## stannite CuZn2GaS4
r2SCAN+rVV10 results
volume: 19 A^3/atom
expt.: volume = 19.03 Å³/atom (299 K, diffraction)